α-SrSiO₃ [C2/c] by DFT-r2SCAN -> mean atomic volume 15 Å³ per atom; vs experimental value: volume 14.92 Å³/atom (293 K, diffraction)
MgRuGa, film, in (110) orientation,, film thickness ~14 Å by DFT-HSE06 -> calculated electronic band gap 0.0 eV
Hf₃Ru on top of amorphous HfO₂ by DFT-r2SCAN (remark: a learned potential made the glass; this method failed a lab check: effective work function on HfO₂) -> effective work function of the metal on the dielectric 3.38 eV
CaGa [Cmcm], neutral Ca vacancy, Ca-rich by DFT-r2SCAN -> defect formation energy (no ionic relaxation) 2.50 eV
NiMn₃Cm₄O₁₂ [P1̄] by r²SCAN+U -> Mn–O nearest-neighbor distance 1.90 angstrom, Ni–O nearest-neighbor distance 2.03 angstrom, closest curium–oxygen separation 2.32 angstrom
LaMn₄Al₈ [I4/mmm] by DFT-r2SCAN -> plasma energy 2.57 eV, rms Fermi velocity ⟨v_F²⟩^(1/2) 3.52 ×10⁵ m/s, product of resistivity and mean free path 27.6 ×10⁻¹⁶ Ω m², minimum plasma frequency 2.42 eV, largest intraband plasma frequency 2.86 eV, resistivity–mean free path product along the best axis 21.3 ×10⁻¹⁶ Ω m²
Pt(100) on NbRh₃(100), fit 2 by r²SCAN+rVV10 -> work of separation per unit area 6.75 J m⁻², closest atomic contact across the interface 2.73 angstrom, work function difference (Pt minus NbRh₃) 0.897 eV
Fd-3m Ge(111) on P-3m1 CaMg2N2(0001) by r²SCAN+rVV10 -> work of separation per unit area 1.38 J m⁻², closest atomic contact across the interface 1.91 angstrom, interface dipole barrier 2.03 eV